Calculated properties

[r2SCAN] Na3Ag3CdCl8 (R-3m): Vzz(Na) = 0.16 ×10²¹ V/m², asymmetry parameter of the electric field gradient at Na = 0.08, absolute value of the nuclear quadrupole coupling constant of sodium = 0.402 MHz, highest-frequency Na NQR line = 0.201 MHz, Vzz(Ag) = -0.82 ×10²¹ V/m², asymmetry parameter of the electric field gradient at Ag = 0.17
[r2SCAN] In (No. 139): DOS near EF (about ±0.4 eV) = 0.454 states/eV per atom, single-crystal elastic constant C11 = 36.87 GPa, single-crystal elastic constant C12 = 45.71 GPa, single-crystal elastic constant C13 = 41.11 GPa, single-crystal elastic constant C33 = 39.12 GPa, single-crystal elastic constant C44 = 2.92 GPa; vs measured: C11 = 45.35 GPa (bct, single crystal, 300 K), C12 = 38.7 GPa (single crystal, extrapolated to 0 K, normal state), C13 = 41.51 GPa (bct, single crystal, 300 K), C33 = 45.15 GPa (tetragonal, single crystal, 300 K, adiabatic), C44 = 6.5 GPa (single crystal)
[r2SCAN with HSE06 band edges] Ba2HfTiO6 (P4mm), Fe on Hf's site: double donor level (+2/+1) above Ev = 0.64 eV, double donor level (+2/+1) below Ec = 3.42 eV, donor level (+1/0) below Ec = 2.89 eV
[r2SCAN] orthorhombic WO3 (No. 60), +1% uniaxial strain along [100]: volume per atom = 13.6 Å^3/atom; vs measured: unstrained WO3 (P21/c): volume = 13.24 Å³/atom (diffraction)
[r2SCAN+rVV10 with HSE06 band edges] C22H14 (No. 4), P atom occupying a C lattice site (P_{C}), site 2a at 0.4 0.46 0.58: number of unpaired electrons (q = +1) = 0.00, number of unpaired electrons (q = 0) = 1, number of unpaired electrons (q = -1) = 0.00
[r2SCAN] SnRu2LaP (No. 129): nearest-neighbour bond length d(Ru–P) = 2.34 Å, nearest-neighbour bond length d(Ru–Sn) = 2.72 Å, nearest-neighbour bond length d(La–Ru) = 3.18 Å
[r2SCAN] RuO5S (No. 15): max. atomic-sphere spin moment ms = 0.60 μ_B
[r2SCAN] La2NH3 (No. 12): energy separation between the two highest valence bands = 0.24 eV